rhombohedral BeInAsTe (space group R3m, rhombohedral), temperature: 300, mass of: Be, mass: 65.4 by Boltzmann equation in r²SCAN+rVV10, with Be's mass set to 65.4 → relative coherence contribution to the lattice thermal conductivity at 300 K (BTE, r2SCAN, one element's mass changed) 0.45 %, four-phonon scattering fraction for heat-carrying modes at 300 K from the Boltzmann transport equation with r2SCAN and an altered atomic mass for one element 10.7 %, phonon mean free path at 50% cumulative lattice thermal conductivity at 300 K (BTE, r2SCAN, one element's mass changed) 93.2 nm, a-axis lattice thermal conductivity κ_lat at 300 K with mass substitution on one element (r2SCAN, phonon BTE) 12.00 W/(m K), r2SCAN lattice thermal conductivity κ_lat in the b direction at 300 K from the Boltzmann transport equation with one element's mass altered 12.00 W/(m K), c-axis lattice thermal conductivity at 300 K from the Boltzmann transport equation in r2SCAN with the atomic mass of one element altered 10.40 W/(m K)
orthorhombic ZnAs by rev-vdW-DF2 → average volume per atom 20 Å3/atom; vs observed: volume 19.46 Å³/atom (100 K, diffraction)
monoclinic Y2RhGeSi (space group C2/m, monoclinic) by DFT (r2SCAN) → Drude plasma frequency 2.29 eV, Fermi velocity vF (rms) 3.09 ×10⁵ m/s, figure of merit ρ0λ 31.8 ×10⁻¹⁶ Ω m², minimum plasma frequency 1.96 eV, highest plasma frequency ωp in any direction 2.47 eV, resistivity scaling figure of merit ρλ for the best axis 26.8 ×10⁻¹⁶ Ω m²
wurtz-stannite Ag2CdGeS4, Cd antisite on the Ge site (CdGe) by r²SCAN with HSE06 band edges → unpaired-electron count n_unp at a net charge of 0 0.00, unpaired-electron count n_unp at a net charge of -1 1, unpaired-electron count n_unp at a net charge of -2 0.00
orthorhombic Ba2Bi2O7 (space group Imma, orthorhombic), electron carriers by HSE06 with spin–orbit coupling → largest ratio of power factor to scattering time at 300 K 2.4 ×10¹⁰ W/(m K² s), largest ratio of power factor to scattering time at 600 K 6.5 ×10¹⁰ W/(m K² s), largest ratio of power factor to scattering time at 900 K 12 ×10¹⁰ W/(m K² s)
monoclinic KInSi2O6 (space group C2/c, monoclinic) by r²SCAN shifted to the HSE06 gap → refractive index n (λ → ∞) 1.67, optical permittivity ε_opt 2.80, real refractive index (589 nm) 1.69, birefringence Δn at long wavelengths 0.024, birefringence Δn at 589 nm 0.024, Abbe's number 65
BiGaCl (space group P-1) by r²SCAN+rVV10 → theoretical monolayer bandgap Eg 1.26 eV, theoretical monolayer band gap with spin-orbit coupling 0.71 eV
monoclinic Ba3B6O11F2 (space group P21, monoclinic), electron carriers by HSE06 with spin–orbit coupling → thermoelectric power at 600 K and a carrier density of 1e+18 cm⁻³ -526 uV/K, thermoelectric power at 600 K and a carrier density of 1e+19 cm⁻³ -330 uV/K, thermoelectric power at 600 K and a carrier density of 1e+20 cm⁻³ -148 uV/K, thermoelectric power at 600 K and a carrier density of 1e+21 cm⁻³ -36 uV/K
gold(111) [Fm-3m] with a Zr5Al3C(10-11) [P63/mcm] overlayer, fit 4 by r²SCAN+rVV10 → separation work 3.57 J/m2, minimum interfacial distance 2.15 Å, contact potential across the interface -1.52 eV
Mg6Pd10Cu (space group P-31m) by DFT (r2SCAN) → unscreened Drude plasma energy 4.91 eV, smallest eigenvalue of the unscreened plasma frequency tensor 4.69 eV, localized surface plasmon resonance quality factor −ε1/ε2 at 633 nm 0.52, solar-weighted absorptance of an optically thick sample 34 %, visible light transmittance of a 10 nm film 33 %, hyperbolic window width 0.00 eV
monoclinic Sc6ON5 (space group C2/m, monoclinic) by DFT (r2SCAN) → elastic shear modulus 164 GPa, Young's modulus E 390 GPa, Poisson's ratio (μ) 0.19, mass density 4.37 g/cm3, bulk modulus of elasticity 210 GPa, universal elastic anisotropy index 0.01
CeB4 (space group P4/mbm) by revPBE+D3 → heat of formation -0.7 eV atom⁻¹
non-crystalline Si0.132B0.78C0.088:H (9 at.% H, 2.463 g/cm3) by r²SCAN+rVV10 (remark: a learned potential made the glass) → elastic modulus 285.657 GPa, average coordination number 5.478, average distance between bonded atoms 1.822 Å, formation energy E_f 0.239 eV atom⁻¹, hydrostatic pressure 4.753 GPa
La3Se2S (space group Immm) by r²SCAN+rVV10 → bulk modulus B0 79 GPa
monoclinic CuZn2Ga8 (space group C2/m, monoclinic) by DFT (r2SCAN) → Bader partial charge averaged over Cu sites -0.24 e, Bader partial charge averaged over Zn sites 0.09 e, Bader partial charge averaged over Ga sites 0.01 e
hafnium trisulfide/MoSi2N4 vdW heterojunction by r²SCAN+rVV10 with HSE06 band edges → CBO (HfS3 relative to MoSi2N4) -1.046 eV